Simulation summary

monoclinic Cs12Fe2Mo3O18 [#8]; r²SCAN+U; density: 4.27 g/cm³; energy above competing phases: 17 meV/atom
orthorhombic K4Ta6O17 [#65]; r²SCAN; volume: 13.2 Å³/atom
hexagonal ReZn [#187]; r²SCAN; logarithmic mean energy of the phonons that couple in r2SCAN: 14.7 meV; London penetration depth without defects in r2SCAN: 58 nm; coherence length without defects in r2SCAN: 62 nm; spread of the superconducting gap over the Fermi surface in r2SCAN: 73 %; product of λ and the phonons' mean square energy in r2SCAN: 203 meV²
HfSn3O8 [I-42m]; GW (G0W0 from PBEsol); theoretical smallest direct gap: 3.179 eV
orthorhombic FeMoF6 [#74]; r²SCAN+U; volume: 19.1 Å³/atom
β-SbO2; an independent-particle absorption spectrum (r²SCAN, shifted to HSE06's gap); birefringence at 589 nm: 0.138; refractive index at 589 nm: 2.20; theoretical height of the onset of absorption above the band gap: 0.49 eV; vs experiment: SbO2 (cervantite, Pna21): refractive index = 2 (at 589 nm)
KAs(N3) [P-42m]; HSE; theoretical least direct gap: 4.02 eV
hexagonal SrZn2 [#189]; r²SCAN; volume: 24.0 Å³/atom; vs experiment: SrZn2 (Imma): volume = 24.28 Å³/atom (diffraction)
rhombohedral TlYS2 [#166]; GGA-PBEsol; elastic constant C13: 34.11 GPa; elastic constant C33: 90.67 GPa; elastic constant C44: 31.34 GPa; Poisson's ratio (Hill average): 0.261; longitudinal speed of sound in a polycrystal: 3.917 km/s; transverse speed of sound in a polycrystal: 2.229 km/s
tetragonal Ca3CdO4 [#123], (110)-oriented surface, 4.8 Å thick film; GGA-PBE; surface ionization energy: 3.71 eV
La2Lu2IrAu3 [Pm]; r²SCAN; density: 12.12 g/cm³; cohesive energy: 5.14 eV/atom; states at Fermi level: 0.75 per eV per atom
monoclinic YBiNb2O8 [#5]; r²SCAN; largest coupling of a longitudinal thickness vibration: 0.5 %; largest longitudinal piezoelectric strain coefficient: 6.3 pC/N; largest longitudinal piezoelectric stress coefficient: 0.54 C/m²; largest transverse coefficient e31,f of a clamped film: 1.08 C/m²; largest longitudinal piezoelectric voltage coefficient: 24.4 mV m/N; largest harvesting figure e31,f²/ε: 5.1 GPa
monoclinic Ge5Te4I2 [#5]; vdW-DF-cx; volume: 28.8 Å³/atom
β-NaN3, ε_biax = -0.8% in the (0001) plane; GGA-PBEsol; lowest optical phonon at the zone centre (negative if imaginary): 127.8 cm⁻¹
SbI [P63/mmc]; DFT-LDA; theoretical band gap: 0.00 eV
rhombohedral GeSb3Te5I [#160]; r²SCAN+D4; volume: 33.0 Å³/atom